Calculated properties

| Compound | Space group | Case | Theory | Volume per atom [Å3/atom] | expt. |
|---|---|---|---|---|---|
| F8 Ho1 Ta1 | No. 66 | - | DFT (r2SCAN) | 17 | - |
| S1 Sn1 | No. 36 | pressure: 4 GPa | r2SCAN+rVV10 | 22 | S1 Sn1 (Pnma) at ambient pressure: volume 24.54 Å³/atom (diffraction) |
| Pd2SSe | P-4m2 | - | DFT (r2SCAN) | 20 | - |
| In1 Rb3 Te6 Th2 | No. 12 | - | r2SCAN+rVV10 | 40 | - |
| As1 I6 Li2 Tl1 | No. 148 | uniaxial strain ∥ [0001]: +2% | optB88-vdW | 38 | - |
| ScCu9Ga2 | R-3m | - | DFT (r2SCAN) | 13 | - |
| Co2 Fe2 Ni1 | No. 160 | - | EAM (force field) | 11 | - |
| Mg8 Pd2 Rh1 | No. 12 | - | DFT (r2SCAN) | 18 | - |
| Ta2IrSe6 | C2/m | - | r2SCAN+rVV10 | 22 | - |
| Ti3Ni20P6 | Fm-3m | - | DFT (PBEsol) | 11 | - |
| InGaTe2 | I4/mcm | - | DFT (r2SCAN) | 31 | - |
| La7 Mo8 O24 | No. 1 | - | r2SCAN+U | 14 | - |
| Pu1 S6 Tl3 U2 | No. 12 | - | r2SCAN+rVV10 | 27 | - |
| CsRb2LuI6 | R3 | - | PET-MAD-S 1.6+D3(BJ) (machine-learned potential) | 51 | - |
| F7 Pu2 Rb1 | No. 65 | - | DFT (r2SCAN) | 20 | - |
| IrO2 | P42/mnm | - | DFT (r2SCAN) | 11 | volume 10.68 Å³/atom (diffraction) |
| Cu1 Pd8 Te2 | No. 71 | - | DFT (r2SCAN) | 16 | - |
| Al1 Ga1 Na2 Te4 | No. 82 | - | r2SCAN+rVV10 | 33 | - |
| MnGa(BO3)2 | P-1 | - | r2SCAN+U | 9 | - |
| In2 Li2 Se6 Si1 | No. 9 | - | rVV10 | 26 | volume 25.07 Å³/atom (296 K, diffraction) |
| B3 H14 Li2 N1 | No. 62 | - | DFT (r2SCAN) | 8 | - |
| BaAlAs2O8 | P-3m1 | - | r2SCAN+D4 | 15 | - |
| As1 Ge1 Pt5 | No. 123 | - | DFT (r2SCAN) | 16 | - |
| Al1 Ga3 Li4 O8 | No. 1 | - | MACE-MPA-0 (machine-learned potential) | 11 | - |